- Nd2CrN3 (Immm, #71): GGA-PBE (remark: 4f moments left out) largest atomic magnetic moment 1.57 Bohr magnetons, saturation magnetization 0.00 T, modulus of the electron spin polarization P(EF) 0.0 %, energy of the lowest non-ferromagnetic order relative to the ferromagnetic state -35 meV per magnetic atom
- FeZrO3 (R-3): r2SCAN+rVV10 density ρ 5.58 g cm⁻³, energy relative to the most stable decomposition products 178 meV/atom, cohesive energy 6.58 eV per atom
- Ba8Ti3SiS16 (Cm, #8): r2SCAN with independent particles and HSE06's gap, where absorption reaches 1 per μm (remark: by direct transitions alone, 0.12 eV above the indirect gap) optical absorption edge taken at α = 1 μm⁻¹ 3.60 eV
- white tin (Sn), biaxial ε∥ = +2.4%, (001) plane: WC lowest Γ-point phonon frequency excluding acoustic modes (imaginary reported as negative) 30.47 cm⁻¹
- DyPtGe2 (Immm, #71): r²SCAN formation energy from the elements -0.94 eV per atom
- KCuO (Cmcm, #63): HSE computed electronic band gap 2.56 eV
- cubic BAs, +3.6% strain along the [111] axis, no transverse cell relaxation: GFN1-xTB (tight binding) lowest Γ-point phonon frequency excluding acoustic modes (imaginary reported as negative) 646.2 cm⁻¹
- KNa4Cl5 (R-3m): r2SCAN+rVV10 density ρ 2.21 g cm⁻³, energy relative to the most stable decomposition products 11 meV/atom, cohesive energy 3.37 eV per atom
- Li2Sn (P63/mmc, #194), cell parameters taken from Ti2Sn: GGA-PBEsol DOS within ~0.2 eV of EF 0.277 states/eV per atom
- zinc-blende AlP: GGA-PBE hole effective mass (harmonic mean over directions) 0.341 m_e
- ordered BaTe0.75Se0.25 (Pm-3m, #221): PET-OMAD-S (machine-learned potential) transverse acoustic velocity vT in polycrystalline form 1.797 km s⁻¹, elastic-constant Debye temperature TD 173.7 K
- TiC/HfO2 (1.9 nm)/SiO2 (0.7 nm) with 3 N in the oxygen plane and 4 Al in the contact plane: PBEsol interface line-up with HSE06 oxide band edges gate effective work function 4.23 eV
- BaGa (Pm-3m, #221): r²SCAN net magnetization 0.00 Bohr magnetons per atom
- NaLu2AuTe4 (R3m): r²SCAN density ρ 7.36 g cm⁻³, energy relative to the most stable decomposition products 71 meV/atom, cohesive energy 3.96 eV per atom
- SnI2F2 (R3, #146): r2SCAN+rVV10 density ρ 4.63 g cm⁻³, energy relative to the most stable decomposition products -1 meV/atom, cohesive energy 3.17 eV per atom
- FeAuSe2 (Pna21): r²SCAN density ρ 7.19 g cm⁻³, cohesive energy 3.49 eV per atom
- SnGeSeTe (Pmc21), sheet, 2 layers: rev-vdW-DF2 cleavage energy 0.52 J/m²
- YScO3 (Pnma): r²SCAN density ρ 4.93 g cm⁻³, energy relative to the most stable decomposition products 15 meV/atom, cohesive energy 7.19 eV per atom [expt.: density = 4.931 g/cm³ (perovskite, from unit-cell volume)]
- Tl2ThCl6 (P21/c, #14): r2SCAN+rVV10 density ρ 5.02 g cm⁻³, energy relative to the most stable decomposition products 60 meV/atom, cohesive energy 4.07 eV per atom
- SrPbSiS4 (Pnma): r²SCAN atomic volume 25.9 Å3/atom
- delta1-MoN: r²SCAN atomic volume 10.1 Å3/atom [expt.: MoN (P63mc): volume = 10.01 Å³/atom (diffraction)]
- Y2Rh3Si (R-3m, #166): r²SCAN net magnetization 0.00 Bohr magnetons per atom
- Ho3In (Pm-3m, #221): PBEsol, quasi-harmonic to first order orientationally averaged linear TEC α at T = 300 K (GGA-PBEsol) 12.8 10⁻⁶/K, DFT-PBEsol average linear TEC in the range 300–1000 K 13.2 10⁻⁶/K, GGA-PBEsol mean Grüneisen coefficient at 300 K 1.33
- NaSr2IO6 (P21/c, #14): r²SCAN atomic volume 13.6 Å3/atom